First-principles data

orthorhombic Cr5O12 (Pbcn, #60) by HSE06 → formation energy per atom -1.6 eV/atom; vs experimental value: formation enthalpy -2888.9 kJ/mol (298 K)
orthorhombic Sr3CrN3 (Cmcm, #63) by r²SCAN → formation energy per atom -0.9 eV/atom
hexagonal FeTa4S8 (P6_3/mmc, #194) by r²SCAN → formation energy per atom -1.2 eV/atom
orthorhombic HfTi2Ga (Pmmm, #47) by PET-MAD-S 1.6 (machine-learned potential) → formation energy per atom -0.2 eV/atom
triclinic Sc2AsPS8 (P1, #1) by HSE06+D3(BJ) → formation energy per atom -1.1 eV/atom
rhombohedral Ba2CrTaS6 (R-3m, #166) by r²SCAN → formation energy per atom -1.7 eV/atom
Pd4Au3Zn2 (C2/m) by r²SCAN → formation energy per atom -0.3 eV/atom
triclinic In2Ga4As3NSb2 (P1, #1) by r²SCAN → formation energy per atom -0.3 eV/atom
monoclinic Sr2NiTeO6 (P2_1/c, #14) by r2SCAN+U → formation energy per atom -2.2 eV/atom
InSe3 (P1) by r2SCAN+rVV10 → formation energy per atom -0.3 eV/atom
BiAlSCl4 (I-4) by r2SCAN+rVV10 → formation energy per atom -1.4 eV/atom
cubic tin(II) selenide (SnSe) (Pm-3m, #221) by r²SCAN → formation energy per atom -0.1 eV/atom; vs experimental value: SnSe (Pnma): formation enthalpy -83.27 kJ/mol (298 K, Knudsen effusion mass spectrometry)
ZrTi4Ir5 (P4/mmm) by r²SCAN → formation energy per atom -0.9 eV/atom
cubic Zr2TcFe (Fm-3m, #225) by r²SCAN → formation energy per atom -0.2 eV/atom
orthorhombic SrMg5In6 (Cmmm, #65) by HSE06 (remark: doubtful: it includes the strain energy of another functional's geometry) → formation energy per atom -0.2 eV/atom
monoclinic La3Rh2In3 (C2/m, #12) by r²SCAN → formation energy per atom -0.8 eV/atom